{"compound": "Al", "space_group": "Fm-3m", "system": "at 5 GPa", "method": "DFT (r2SCAN)", "volume [Å³/atom]": 15.2, "experiment": "Al (Fm-3m) at ambient pressure: volume = 16.60 Å³/atom (diffraction)"}
{"compound": "ScS", "space_group": "No. 194", "method": "DFT (r2SCAN)", "volume [Å³/atom]": 17.9, "experiment": "ScS (Fm-3m): volume = 17.23 Å³/atom (diffraction)"}
{"compound": "KScH2As2O8", "space_group": "No. 15", "method": "r²SCAN+rVV10", "volume [Å³/atom]": 13.5, "experiment": "volume = 13.69 Å³/atom (293 K, diffraction)"}
{"compound": "BaAuSb", "space_group": "No. 187", "method": "DFT-PBEsol", "volume [Å³/atom]": 30.2, "experiment": "BaAuSb (P63/mmc): volume = 30.26 Å³/atom (293 K, diffraction)"}
{"compound": "CsReCl4", "space_group": "No. 123", "method": "rev-vdW-DF2", "volume [Å³/atom]": 38.0}
{"compound": "CsCl-type ThBi", "method": "DFT (r2SCAN)", "volume [Å³/atom]": 30.9}
{"compound": "BaHgO2", "space_group": "C2/m", "method": "r²SCANh", "volume [Å³/atom]": 21.3, "experiment": "BaHgO2 (P6322): volume = 20.59 Å³/atom (diffraction)"}
{"compound": "Mo2SeS3", "space_group": "P21/m", "method": "r²SCAN+rVV10", "volume [Å³/atom]": 18.8}
{"compound": "SbSBr", "space_group": "No. 62", "method": "HSE06+D3", "volume [Å³/atom]": 25.2, "experiment": "volume = 26.01 Å³/atom (diffraction)"}
{"compound": "LiAs", "space_group": "No. 14", "method": "DFT (r2SCAN)", "volume [Å³/atom]": 18.1, "experiment": "volume = 18.01 Å³/atom (diffraction)"}
{"compound": "ScBeC", "space_group": "P63/mmc", "method": "DFT-PBE", "volume [Å³/atom]": 10.2}
{"compound": "hcp Zn", "space_group": "No. 194", "system": "external pressure of 15 GPa", "method": "MACE-MPA-0 (machine-learned potential)", "remark": "doubtful: it relaxed to a cell whose proportions differ from the given one's by over 8%", "volume [Å³/atom]": 12.7, "experiment": "Zn (P63/mmc) at ambient pressure: volume = 15.21 Å³/atom (diffraction)"}
{"compound": "Al3P2As", "space_group": "No. 156", "method": "PET-OMAD-S (machine-learned potential)", "volume [Å³/atom]": 21.2}
{"compound": "K2BaCr2O8", "space_group": "R-3m", "method": "DFT (r2SCAN)", "volume [Å³/atom]": 15.5}
{"compound": "NaCa2IO6", "space_group": "P21/c", "method": "DFT (r2SCAN)", "volume [Å³/atom]": 12.6}
{"compound": "ordered Ge0.5Sn0.25Si0.25O2", "space_group": "No. 1", "system": "2/2 superlattice", "method": "MACE-MPA-0 (machine-learned potential)", "volume [Å³/atom]": 17.2}